Calculated properties

When BaSi2 (high-pressure form, EuGe2 type, P-3m1) is measured, the density is 4.26 g/cm³. When unstrained BaSi2 (P-3m1) is measured, a = 4.047, c = 5.33 Å (experimental value quoted from Evers). According to r2SCAN, trigonal BaSi2 [P-3m1, trigonal] (biaxial ε_∥ = -1.5%, (10-10) plane) has a length of lattice vector c of 5.297 Å, a ρ_calc of 4.278 g/cm3, an average nearest-neighbor distance of 2.710 Å, a shortest Ba–neighbor distance in the first coordination shell of 3.292 Å, a maximum first-shell Ba–neighbour separation r_max of 3.302 Å and a strain perpendicular to the (10-10) plane of 0.969 %.
At the r2SCAN+rVV10 level, R-3c Ga2O3(01-12) on Fm-3m MgS(100) shows a W_sep of 1.91 J m⁻², a shortest distance across the interface of 2.04 Å and an interface dipole Δ of 0.798 eV.
At the r2SCAN+rVV10 level, monoclinic Ag6 Se1 Te2 [C2/c, monoclinic] shows an E_exfol of 25.5 meV/Å², an exfoliation energy per atom of 83 meV per atom and an interlayer binding energy for an energetically more favourable stacking of 26.9 meV/Å².
According to r2SCAN, Ti_Y (site 2 of 3) in monoclinic In1 N6 Sc2 Y3 [Cm, monoclinic] (substitution level 1/6) has an a of 17.10 Å, a b lattice parameter of 3.305 Å, a length of lattice vector c of 5.754 Å, a mean dopant–neighbour distance over the 6 closest atoms of 2.227 Å and a relative change in mean atomic volume of -3.544 %.
At the r2SCAN+SOC level, the (100) facet of tetragonal Sn1 Ta8 [I4/mmm, tetragonal] (d_slab = 14.7 Å) (remark: doubtful: it includes the strain energy of another functional's geometry) shows a surface energy of 3.1 J m⁻².
According to r2SCAN, monoclinic Fr1 K1 O3 Sn1 [C2/c, monoclinic] has a calculated minimum direct band gap of 2.54 eV, a calculated fundamental gap including spin–orbit effects of 2.44 eV and a calculated spin-orbit-corrected direct band-gap energy of 2.44 eV.
At the RPA@r2SCAN level, cubic Ge1 O2 [Fm-3m, cubic] shows an energy relative to the Pa-3 phase of 548.5 meV per atom.
According to r2SCAN, FeNiCuGe2 [Pmma] has a mean Fe Bader volume of 11.1 Å3, a mean Ni Bader volume of 11.1 Å3, a mean Cu Bader volume of 11.8 Å3 and a mean Ge Bader volume of 15.8 Å3.
At the r2SCAN+rVV10 level, Fm-3m Th(100) on a P6_3mc ZnS(10-10) [4H polytype] substrate (remark: this method failed a lab check: work of separation) shows a W_sep of 1.80 J m⁻².
According to r2SCAN, Y2ZrGaN [P4/mmm] has a L* (CIELAB colour) of 79, an a* of -2, a CIELAB b* (+ yellow, − blue) of 0.00 and a C* (CIELAB color) of 2.
According to r2SCAN, monoclinic Fe1 S5 Th2 [C2/c, monoclinic] has an energy above the convex hull of 20 meV per atom, a cohesive energy of 5.77 eV/atom, a ρ_calc of 6.53 g/cm3 and a formation energy with SOC of -1.851 eV/atom.
At the r2SCAN level, τ-Co20Al3B6 shows a modulus of rigidity of 109 GPa and an elastic modulus of 281 GPa.
According to r2SCAN+rVV10, tetragonal Br5 Fr2 In1 [I4mm, tetragonal] has a per-atom electron population of the occupied In(5s) states of 0.9, an indium 5s band centre (filled states only, valence band top at zero) of -5.40 eV, a per-atom electron population of the occupied In(5p) states of 1.5, a per-atom electron population of the occupied Br(4p) states of 5.5 and a bromine 4p band centre (filled states only, valence band top at zero) of -1.05 eV.
At the r2SCAN level, Ca2Ni3PdAs4 [P-4m2] shows a V_zz(Ca) of 0.25 ×10²¹ V/m², a quadrupole asymmetry parameter for calcium of 0.16, a magnitude of the Ca quadrupole coupling constant of 0.247 MHz and a highest Ca NQR frequency of 0.053 MHz.
At the r2SCAN+rVV10 level, rhombohedral F3 Ge1 Li1 [R-3, rhombohedral] shows a d_NN(Ge–F) of 1.86 Å and a d_NN(Li–F) of 1.99 Å.
At the r2SCAN level, orthorhombic Ba2 Rh4 Si5 [Cmcm, orthorhombic] shows a ρλ product along the least favorable axis of 146 ×10⁻¹⁶ Ω m².